AlSb0.745P0.255 (space group F-43m, cubic), substitutionally disordered alloy | hybrid DFT (HSE06) | bandgap calculated with spin–orbit coupling (SOC) 1.49 eV | computed band gap bowing parameter 1.46 eV
Co2FeAl(110)/cubic CdS(110) | r²SCAN+rVV10 with HSE06 band edges (remark: this method failed a lab check: a barrier's change between two metals on one substrate) | electron barrier height -0.174 eV | hole barrier height 2.28 eV
tetragonal ZnAl2S4 (space group I-42m, tetragonal) | DFT (r2SCAN) | rigidity modulus 31.4 GPa | Young's modulus (Y) 78.7 GPa | Poisson's ratio 0.25 | density 2.84 g/cm^3 | bulk modulus 52.9 GPa | A^U 1.2 [experiment: ZnAl2S4 (wurtzite, P63mc): density = 2.63 g/cm³ (prepared at 1100 C, pycnometry)]
tetragonal Cu2ZnO4 (space group I41/amd, tetragonal) | DFT (r2SCAN) | ab-plane hole mass 6.3 m_e | hole mass parallel to the c-axis 1.6 m_e
orthorhombic MgWO4 (space group Cmcm, orthorhombic) | DD-r²SCANH | computed energy band gap 7.73 eV [experiment: MgWO4 (P2/c): optical gap = 4.17 eV (at an unstated temperature, by ultraviolet–visible spectroscopy, on a sample made by solid-state reaction)]
tetragonal K2MgF4 (space group I4/mmm, tetragonal) | DFT (r2SCAN) | 298 K rms displacement ⟨u_c²⟩^(1/2) of potassium atoms 0.105 angstrom | K RMS displacement ⊥ c at 298 K 0.118 angstrom | 298 K rms displacement ⟨u_c²⟩^(1/2) of magnesium atoms 0.090 angstrom | Mg RMS displacement ⊥ c at 298 K 0.079 angstrom | 298 K rms displacement ⟨u_c²⟩^(1/2) of fluorine atoms 0.111 angstrom | F RMS displacement ⊥ c at 298 K 0.115 angstrom
TiPt3Al2 (space group P-3m1) | DFT (r2SCAN) | principal EFG component V_zz at the Ti site -2.26 ×10²¹ V/m² | EFG asymmetry parameter η at the Ti site 0.00 | modulus of the titanium nuclear quadrupole coupling e²Qq/h 13.5 MHz | maximum titanium nuclear quadrupole resonance (NQR) frequency 2.90 MHz
Sb2Se3(100)/BaSrTi2O6(110) [perovskite (100)] interface | r²SCAN+rVV10 | ideal work of separation 0.42 J/m^2 | shortest distance across the interface 2.66 angstrom | interface dipole barrier -0.31 eV
Ca4MgSi2N6 (space group Fddd), Ca vacancy, site 16g at 0.12 0.12 0.47 | r²SCAN with HSE06 band edges (remark: further charges may be stable) | zero-phonon line (ZPL) for electron capture at q = -1 3.04 eV | relaxation energy E_rel (electron capture, initial charge -1) 0.57 eV | average phonon energy for electron capture in charge state -1 69 meV | S (Huang–Rhys, lower bound) for e⁻ capture at q = -1 8.3 | classical energy barrier to non-radiative electron capture by the defect in charge state -1 2.67 eV | luminescence peak if a centre of charge -1 captures an electron radiatively 2.47 eV
tetragonal Sr2Cu3O4Cl2 (space group I4/mmm, tetragonal) | r²SCAN+U | depth of the other spin channel's band edge below the valence band maximum 0.58 eV | opposite-spin CBM relative to the overall CBM 0.03 eV
thortveitite-type Mn2As2O7, no spin | LDA+U (remark: doubtful: it includes the strain energy of another functional's geometry) | energy relative to the FM-initialized state 3209 meV per Mn atom
trigonal PuZn2P2 (space group P-3m1, trigonal) | DFT (r2SCAN) | volume-specific absorption cross-section σ_abs/V of a small sphere in H₂O (400–700 nm) 7.9 μm²/μm³ | volume-specific absorption cross-section σ_abs/V of a small sphere in H₂O (700–1350 nm) 7.4 μm²/μm³
orthorhombic CH3Cl (space group Cmc21, orthorhombic) | r²SCAN+rVV10 | C44 9.7 GPa | C55 8.3 GPa | C66 3.8 GPa
orthorhombic TiNbO4 (space group Pmma, orthorhombic), neutral O monovacancy (V(O)) (next to 3 Ti), 24-atom cell, from the pure elements | DFT-PBEsol (remark: doubtful) | energy of formation 5.45 eV
orthorhombic LaYRhCu (space group Amm2, orthorhombic) | DFT (r2SCAN) | ħω_p (intraband, unscreened) 3.80 eV | minimum unscreened plasma energy over polarizations 3.02 eV | lowest plasmon energy 11.68 eV | plasmonic FOM (−Re ε/Im ε) at 633 nm 0.11 | solar-weighted absorptance of an optically thick sample 43 % | visible light transmittance of a 10 nm film 28 %
tetragonal MnZn2 (space group I4/mmm, tetragonal) | DFT (r2SCAN) | DOS at the Fermi level 0.36 per eV per atom
Sr5Ca3Si4 (space group Pm), holes | r²SCAN + SOC (remark: The undoped crystal's own electrons and holes change the coefficient by 10 μV/K or more up to 10¹⁸ per cm³ at 600 K and up to 10¹⁹ at 900 K, and the second set's often at heavier doping and lower temperature too. Those values, of which some even have their sign reversed, hang on the gap, and on giving electrons and holes the same relaxation time. r2SCAN usually makes a gap too narrow. HSE06 gives these bands a gap of 0.84 eV) | Seebeck coefficient (1e+18 cm⁻³ doping, 300 K) 595 uV/K | Seebeck coefficient (1e+19 cm⁻³ doping, 300 K) 397 uV/K | Seebeck coefficient (1e+20 cm⁻³ doping, 300 K) 204 uV/K | Seebeck coefficient (1e+21 cm⁻³ doping, 300 K) 47 uV/K
hexagonal KSrGeO3F (space group P-6m2, hexagonal) | DFT-PBEsol | m_e* 0.52 m_e
rhombohedral BaCo2(AsO4)2 (space group R-3, rhombohedral) | r²SCAN+U | n-type DOS effective mass 0.27 m_e | effective conduction band density of states (300 K) 3.5e+18 per cm³ | energy of the next same-spin conduction band above the lowest conduction band 1.81 eV | energy distance to the bottom of the conduction band of opposite spin 0.16 eV | hole effective mass m_h* 15 m_e | hole density-of-states effective mass 15 m_e
Mg2CdZn2Se5 (space group Imm2) | DFT (r2SCAN) | NLO coefficient d_powder 11.2 pm/V | largest second-harmonic generation d coefficient for all-parallel polarisations 16.2 pm/V | Miller's delta 0.129 pm/V
monoclinic Ti4V2O9 (space group Cc, monoclinic) | r²SCAN+U | mean atomic volume 10.6 Å³/atom
hexagonal Cs3V2Cl9 (space group P63/mmc, hexagonal) | r²SCAN+U+rVV10 | cesium phonon band centre 57 cm⁻¹ | vanadium phonon band centre 233 cm⁻¹ | chlorine phonon band centre 166 cm⁻¹
D03 TaW3 | DFT (r2SCAN) | Re ε_r at 633 nm wavelength -4.7 | imaginary dielectric function ε_2(633 nm) 22
orthorhombic C14H14MnN4O4 (space group Iba2, orthorhombic) | r²SCAN+rVV10 | mean atomic volume 9.3 Å³/atom
BaCa3Al8 (space group R3m) | DFT (r2SCAN) | bulk modulus K 54 GPa
orthorhombic Ba2InGaO5 (space group Imma, orthorhombic), N replacing O (N(O)), site 4c at 0.25 0.25 0.25 | DD-RSH-CAM | (0/-) acceptor level above the valence band 2.36 eV | (0/-) acceptor level below the conduction band 1.77 eV
Ta2AuC (space group P63/mmc) | DFT (r2SCAN) | principal EFG component V_zz at the Ta site 6.25 ×10²¹ V/m² | EFG asymmetry parameter η at the Ta site 0.00 | modulus of the tantalum nuclear quadrupole coupling e²Qq/h 479 MHz | maximum tantalum nuclear quadrupole resonance (NQR) frequency 103 MHz
Li2MnSiO4 (space group Pmn21) | r²SCAN+U | Néel temperature T_N 7.4 K | mean-field transition temperature T_MF 16 K | θ_CW -24 K | magnon bandwidth 2.0 meV | spin-wave velocity v_sw (maximum) 1.3 km/s [experiment: Néel temperature = 12 K (from the magnetic susceptibility, on a powder)]
cubic ScPtZn2 (space group Fm-3m, cubic) | optB86b-vdW | computed energy band gap 0.00 eV
WTi2VC4 (space group Pmm2), on the lattice of WMo2VC4 | DFT-PBEsol | computed energy band gap 0.00 eV
monoclinic MnSbO4 (space group Cm, monoclinic) | r²SCAN+U | DOS at the Fermi level 0.050 per eV per atom
orthorhombic NiSbF (space group Pmmn, orthorhombic) | DFT (r2SCAN) | interband contribution to ε_2 at 0.5 eV 34 | interband contribution to ε_2 at 0.75 eV 25 | interband contribution to ε_2 at 1 eV 18 | interband contribution to ε_2 at 1.25 eV 16 | interband contribution to ε_2 at 1.5 eV 16 | interband contribution to ε_2 at 2 eV 14